Computed values

[r²SCAN] chalcopyrite-type ZnSiP2: K0 = 94 GPa; vs experiment: bulk modulus 97.5 GPa (powder)
[HSE06] Sr2Cu2BiSb in P-4m2: K0 = 46 GPa
[r²SCAN] Y3BiO7 in Cmcm: K0 = 157 GPa
[r²SCAN] Mg4IrZn2 in R-3m: K0 = 68 GPa
[r2SCAN+rVV10] Sc2SbTe in P4/mmm: K0 = 72 GPa
[r²SCAN] Sc3AgGa2 in P4/mmm: K0 = 86 GPa
[r²SCAN] Li4Mo3S5 in P-1: K0 = 54 GPa
[r²SCAN] Sc4Ir7Ge6 in Im-3m: K0 = 193 GPa